{"formula": "ScInGaN3", "sg": "P3m1, no. 156", "xc": "DFT-HSE06", "calculated minimum vertical band gap [eV]": 3.013}
{"formula": "InGaAlSb3", "sg": "Cm, no. 8", "xc": "GW (G0W0 from PBE)", "calculated minimum vertical band gap [eV]": 0.937}
{"formula": "hcp rhenium", "sg": "P63/mmc, no. 194", "case": "pressurized to 7.5 GPa", "xc": "optB88-vdW", "remark": "doubtful", "Fermi-surface average of vF [10⁵ m/s]": 5.191}
{"formula": "Zn2Al5", "sg": "C2/m, no. 12", "case": "V_Al× (next to 10 Al and 2 Zn), cell size N_atoms = 35", "xc": "DFT (LDA)", "electronic density of states near the Fermi level (within about 0.4 eV) [states/eV per atom]": 0.381}
{"formula": "diamond (carbon)", "case": "pressurized to 6 GPa", "xc": "DFT-PBEsol", "B0 [GPa]": 472, "experimental value": "C (diamond, Fd-3m) at ambient pressure: bulk modulus 450 GPa"}
{"formula": "delafossite silver aluminate", "sg": "R-3m, no. 166", "xc": "DFT-r2SCAN", "cell volume per atom [A^3/atom]": 11.0, "experimental value": "AgAlO2 (P63/mmc): volume 11.09 Å³/atom (diffraction)"}
{"formula": "CdGeI", "sg": "P-3m1, no. 164", "xc": "r²SCAN+D4", "net magnetic moment μ [μ_B/atom]": 0.00}
{"formula": "LiAu3S2", "sg": "Cccm, no. 66", "xc": "r²SCAN+rVV10", "cell volume per atom [A^3/atom]": 21.7}
{"formula": "tungsten disulfide (WS2)", "sg": "P63/mmc, no. 194", "case": "nanosheet, 2-layer", "xc": "PBE+D3(BJ)", "energy of cleavage [J m⁻²]": 0.58}
{"formula": "NaLi4F5", "sg": "I4/m, no. 87", "xc": "DFT-HSE06", "ΔEf [eV/atom]": -2.98}
{"formula": "K2NaPO4", "sg": "I-4, no. 82", "xc": "r²SCAN+rVV10", "net magnetic moment μ [μ_B/atom]": 0.00}
{"formula": "MnPtF6", "sg": "R-3, no. 148", "xc": "DFT-r2SCAN", "B0 [GPa]": 27}
{"formula": "Rb6Hg3Ge4O12", "sg": "P1, no. 1", "xc": "DFT-r2SCAN", "calculated Kane energy at the minimum direct band gap [eV]": 1.12}
{"formula": "AlB2-type niobium diboride", "sg": "P6/mmm, no. 191", "case": "ε = +1% along [0001], all other strain components zero", "xc": "MACE-MPA-0 (machine-learned potential)", "lowest q = 0 optical phonon frequency ν_opt (minus sign if imaginary) [cm^-1]": 347.0}
{"formula": "NbTi3O8", "sg": "Cmmm, no. 65", "case": "V_O× (site 2 of 3), 24-atom supercell, referenced to the pure elements", "xc": "SevenNet-l3i5 (machine-learned potential)", "defect formation energy [eV]": 5.06}
{"formula": "2H-zinc sulphide", "xc": "DFT-PBE", "cell volume per atom [A^3/atom]": 20.3, "experimental value": "volume 19.81 Å³/atom (diffraction)"}
{"formula": "fluorite-type NbH2", "sg": "Fm-3m", "case": "+2.4% uniaxial strain along [001]", "xc": "DFT-PBEsol", "remark": "without LO-TO splitting", "top zone-centre optical mode [cm^-1]": 1286}
{"formula": "Rb2KCrF6", "sg": "Fm-3m", "xc": "r²SCAN+U", "density ρ [g/cm^3]": 3.65, "energy relative to competing phases [meV per atom]": -20}
{"formula": "NaCl-type tin monoselenide", "xc": "DFT (LDA)", "remark": "doubtful: so small a gap may close between the k-points", "calculated energy gap [eV]": 0.02, "experimental value": "SnSe (orthorhombic distorted rocksalt): band gap 0.9 eV"}
{"formula": "KTlSe", "sg": "P4/nmm", "xc": "DFT-HSE06", "calculated energy gap [eV]": 2.28}
{"formula": "ferroelectric lithium niobate", "xc": "DFT-r2SCAN", "cell volume per atom [A^3/atom]": 10.6, "experimental value": "volume 10.62 Å³/atom (diffraction)"}
{"formula": "TlScThF8", "sg": "Amm2, no. 38", "xc": "r²SCAN+rVV10", "ΔEf [eV/atom]": -3.92}
{"formula": "Ba2SbBr", "sg": "R-3m", "xc": "DFT-HSE06", "calculated direct gap Eg^dir [eV]": 1.57}
{"formula": "Zr2TiNi9", "sg": "P63/mmc, no. 194", "xc": "DFT-r2SCAN", "net magnetic moment μ [μ_B/atom]": 0.00}
{"formula": "MnCrVO4", "sg": "Imma, no. 74", "xc": "r²SCAN+U", "remark": "the magnetic order is undecided", "highest magnetic moment on any atom [μ_B]": 4.02, "saturation magnetic polarisation Js [T]": 0.15, "ferromagnetic stabilization energy relative to the lowest competing magnetic order [meV per magnetic atom]": -27}
{"formula": "SrZn2Ge2", "sg": "I4/mmm, no. 139", "xc": "DFT-PBEsol", "cell volume per atom [A^3/atom]": 19.9}
{"formula": "CuTh2AsN2", "sg": "P63/mmc, no. 194", "case": "temperature: 300", "xc": "Boltzmann equation in r²SCAN", "mean κ_lat at T = 300 K obtained by solving the phonon Boltzmann equation with r2SCAN force constants [W m-1 K-1]": 3.47}
{"formula": "CdCuW2O8", "sg": "P2", "xc": "PET-OMAD-S (machine-learned potential)", "remark": "without LO-TO splitting", "top zone-centre optical mode [cm^-1]": 854}
{"formula": "Hf3SnO8", "sg": "Amm2", "xc": "WC", "calculated minimum vertical band gap [eV]": 2.799}
{"formula": "WMoIrCu", "sg": "Pmm2, no. 25", "xc": "PET-OMat-S (machine-learned potential)", "B0 [GPa]": 257}
{"formula": "A15 trichromium silicide", "xc": "LAK", "electronic density of states near the Fermi level (within about 0.4 eV) [states/eV per atom]": 0.630}
{"formula": "GeH2·NH3·H2O", "sg": "P21, no. 4", "xc": "r²SCAN+rVV10", "density ρ [g/cm^3]": 1.89, "energy relative to competing phases [meV per atom]": 44, "cohesive energy [eV/atom]": 3.23}